| Crystal | Space group | Case | observed | Theory | Mean atomic volume [Å^3/atom] |
|---|---|---|---|---|---|
| Al$_{3}$GaSb$_{4}$ | P$\bar{4}$3m | - | - | SCAN+rVV10 | 29.0 |
| MnFeCo4Ga2 | R3m | R3m order with 50% unlike pairs | - | r2SCAN meta-GGA | 11.6 |
| AsHg$_{2}$Sb$_{3}$Sn$_{2}$ | P1 | - | - | r2SCAN meta-GGA | 33.3 |
| O$_{6}$Pd$_{2}$PtTc | Cmmm | - | - | vdW-DF2 | 12.6 |
| Bi$_{4}$NiPt | P2/m | - | - | r²SCAN+rVV10 | 25.6 |
| RhTa | P4/mmm | - | - | BEEF-vdW | 16.0 |
| Co$_{6}$GeLa$_{12}$ | Im$\bar{3}$ | - | - | r2SCAN meta-GGA | 27.3 |
| O$_{7}$Sb$_{2}$Sn | Cmmm | - | - | r²SCAN+rVV10 | 13.7 |
| TiP-type AsZr | - | - | volume 20.16 Å³/atom (diffraction) | rSCAN | 20.4 |
| GaO$_{6}$PSr$_{2}$ | Fm$\bar{3}$m | - | - | PET-OMAD-S (machine-learned potential) | 10.4 |
| BiInS$_{3}$ | P2$_{1}$/m | - | - | r2SCAN meta-GGA | 25.8 |
| HgF | I4/mmm | - | volume 18.25 Å³/atom (diffraction) | r2SCAN meta-GGA | 18.5 |